{"compound": "CsKZnSn", "space_group": "P21/m", "method": "DFT (r2SCAN)", "ΔE(VB1–VB2) [eV]": 0.76}
{"compound": "SrCuCrS3", "space_group": "Cmcm", "method": "DFT (r2SCAN)", "bulk modulus K [GPa]": 72}
{"compound": "o-hafnium oxide", "space_group": "Pca21", "system": "F_O–Va_O pair", "method": "hybrid DFT (HSE06)", "pair binding energy (Fermi level at the host's own trapped hole's level, isolated defects minus complex) [eV]": -0.27, "pair binding energy (E_F = E_v + E_g/2, isolated defects minus complex) [eV]": -0.27, "pair binding energy (neutral defects, isolated defects minus complex) [eV]": 0.55}
{"compound": "MoMn2Ir", "space_group": "Imm2", "method": "r2SCAN + spin-orbit coupling", "Ir orbital magnetic moment (spin quantization axis along a) [Bohr magnetons]": 0.009, "Ir orbital moment for magnetization along the c axis [Bohr magnetons]": -0.014}
{"compound": "LaY2Co2B2N3", "space_group": "I4/mmm", "method": "DFT (r2SCAN)", "shear elastic modulus [GPa]": 94.1, "Young's modulus E [GPa]": 240, "Poisson ratio": 0.28, "crystal density [g/cm³]": 6.51, "bulk modulus (K) [GPa]": 178, "universal anisotropy index A^U": 0.11}
{"compound": "Al3Sc(111) on top of N-terminated TaN(10−12) (tungsten carbide structure)", "method": "r2SCAN+rVV10", "remark": "this method failed its lab check", "ideal work of separation [J/m2]": 2.76, "W_adh (upper limit 2 × metal surface energy) [J/m2]": 2.76, "contact angle [degrees]": 33}
{"compound": "Sr2Ca3Sb4", "space_group": "P21/c", "method": "r2SCAN+rVV10", "m_e*[010] [m_0]": 0.48, "electron m* at 2° relative to the c axis [m_0]": 0.55, "m_e* at 2° from the (100) plane normal [m_0]": 8.7}
{"compound": "Co2CrAl (110)", "space_group": "Fm-3m", "system": "top layer Co2CrAl, then Co2CrAl", "method": "DFT (r2SCAN)", "displacement of surface cobalt atoms away from the middle of the slab [Å]": 0.02, "displacement of surface chromium atoms away from the middle of the slab [Å]": -0.04, "displacement of surface aluminum atoms away from the middle of the slab [Å]": -0.04}
{"compound": "SrAgCuGe2", "space_group": "I-4m2", "system": "Ag_i^0, 25-atom cell, chemical potentials of the pure elements", "method": "hybrid DFT (HSE06)", "remark": "doubtful: it includes the strain energy of another functional's geometry", "formation energy [eV]": 1.76}
{"compound": "GdAgO2", "space_group": "R-3m", "method": "PBEsol+U", "magnetization M [Bohr magnetons per atom]": 1.75}
{"compound": "PrNi2Sb2", "space_group": "I4/mmm", "method": "DFT (r2SCAN)", "lightness (L*)": 75, "CIELAB red-green coordinate a*": 2, "b* (CIELAB color)": 7, "chroma C*": 7}
{"compound": "Na2MnU2(C2O4)6·4H2O", "space_group": "P-1", "method": "r2SCAN+U shifted to the HSE06 gap", "589 nm refractive index along an indicatrix axis inclined at 28° to b": 1.66, "principal refractive index at 589 nm (47° from a)": 1.68, "n at 589 nm along the indicatrix axis 25° from the crystallographic c axis": 1.74}
{"compound": "Rb2KYCl6", "space_group": "P21/c", "method": "r2SCAN+rVV10", "closest Y–Cl contact distance [Å]": 2.63, "closest K–Cl contact distance [Å]": 3.00, "closest Rb–Cl contact distance [Å]": 3.25}
{"compound": "PdPt5Ag2", "space_group": "Immm", "system": "uniaxially strained by -1.6% along [001]", "method": "DFT-PBEsol", "min. optical phonon freq. at Γ (imag. as negative) [cm⁻¹]": 83.09}
{"compound": "Cu2HgGeS2Te2", "space_group": "C2", "system": "-2% biaxial strain in the (010) plane", "method": "hybrid DFT (HSE06)", "theoretical VBM–CBM gap [eV]": 0.69}
{"compound": "MgGe(PO4)2", "space_group": "C2/m", "method": "DFT (r2SCAN)", "hydrostatic pressure coefficient of the energy gap [meV/GPa]": 32.7, "theoretical band gap volume deformation potential [eV]": -2.78, "theoretical direct-gap volume deformation potential a_V [eV]": -2.47, "bulk modulus (K) [GPa]": 85.3}
{"compound": "C8H18N3OP", "space_group": "P-1", "method": "r2SCAN+rVV10", "distance to the convex hull [meV atom⁻¹]": 145, "cohesive energy E_c [eV atom⁻¹]": 4.24, "crystal density [g/cm³]": 1.28}
{"compound": "LaPtPd2Ga2", "space_group": "Cmmm", "system": "-3.6% biaxial strain in the (010) plane", "method": "DFT (r2SCAN)", "atomic volume [Å³/atom]": 17.6}
{"compound": "Co2NiPdN", "space_group": "P4/mmm", "method": "DFT (r2SCAN)", "DOS at the Fermi level [per eV per atom]": 0.68}
{"compound": "YNiAs2", "space_group": "P4/nmm", "method": "DFT (r2SCAN)", "remark": "metallic, and in good metals electrons carry most of the heat", "ratio of bulk modulus to shear modulus": 2.21, "longitudinal elastic wave velocity (v_l) [km/s]": 4.87, "S-wave velocity V_S [km/s]": 2.59, "mean sound velocity v_m [km/s]": 2.89, "Debye temp. [K]": 327, "κ_min [W/m-K]": 0.81}
{"compound": "MnAs (manganese arsenide)", "space_group": "P63/mmc", "method": "DFT (r2SCAN)", "magnetization M [Bohr magnetons per atom]": 1.97, "expt.": "MnAs (phase not stated): saturation moment per atom = 1.7 μB (low-temperature saturation value)"}
{"compound": "TbRhZn", "space_group": "Pnma", "method": "DFT (r2SCAN)", "shear elastic modulus [GPa]": 32.8, "Young's modulus E [GPa]": 89.5, "Poisson ratio": 0.36, "crystal density [g/cm³]": 9.72, "bulk modulus (K) [GPa]": 110, "universal anisotropy index A^U": 0.70}
{"compound": "cyclododecasulfur (sulfur)", "method": "rev-vdW-DF2", "atomic volume [Å³/atom]": 25.3, "expt.": "volume = 26.05 Å³/atom (diffraction)"}
{"compound": "wurtzite cadmium sulfide", "method": "r2SCAN and r2SCAN+rVV10", "largest electro-optic tensor element r_ij [pm/V]": 3.05, "largest product of the cubed refractive index and the Pockels coefficient [pm/V]": 38.8, "largest n³r divided by the dielectric constant along the field [pm/V]": 4.27}
{"compound": "tetragonal Ba2ZnN2(001) on B1 MgO(100)", "method": "r2SCAN+rVV10 with HSE06 band edges", "ΔE_v (Ba2ZnN2 relative to MgO) [eV]": 2.51, "ΔE_c (Ba2ZnN2 relative to MgO) [eV]": -3.00}
{"compound": "AsNO", "space_group": "Cc", "method": "DFT-PBEsol", "Debye temperature from elastic constants [K]": 339.2}
{"compound": "CsSrInBr6", "space_group": "P312", "method": "r2SCAN+rVV10", "m* of holes parallel to the (001) plane [m_0]": 21, "hole effective mass along the c axis [m_0]": 16}
{"compound": "CaY2O4", "space_group": "Fd-3m", "system": "at T = 600 K", "method": "DFT (r2SCAN)", "phonon frequency at 50% of cumulative κ_lat (grain size 100 nm) [cm⁻¹]": 82, "phonon frequency at 90% of cumulative κ_lat (grain size 100 nm) [cm⁻¹]": 224}
{"compound": "AlGeSe", "space_group": "R-3m", "method": "r2SCAN+rVV10", "bulk modulus K [GPa]": 38}
{"compound": "LaCuS2", "space_group": "P21/c", "system": "Mg on Cu's site", "method": "r2SCAN with HSE06 band edges", "remark": "further charges may be stable", "trap level E_t − E_v (+1/0) [eV]": 2.17, "trap depth E_c − E_t (+1/0) [eV]": 0.02}
{"compound": "Ag6ZnSn", "space_group": "Amm2", "method": "DFT (r2SCAN)", "DOS at the Fermi level [per eV per atom]": 0.27}
{"compound": "KAcCr2O8", "space_group": "P-3m1", "method": "DFT (r2SCAN)", "V_zz(K) [×10²¹ V/m²]": -1.49, "EFG asymmetry parameter η at the K site": 0.00, "size of the K NMR quadrupolar coupling C_Q [MHz]": 2.17, "highest ν_NQR(K) [MHz]": 1.09, "V_zz(Cr) [×10²¹ V/m²]": -0.95, "EFG asymmetry parameter η at the Cr site": 0.00}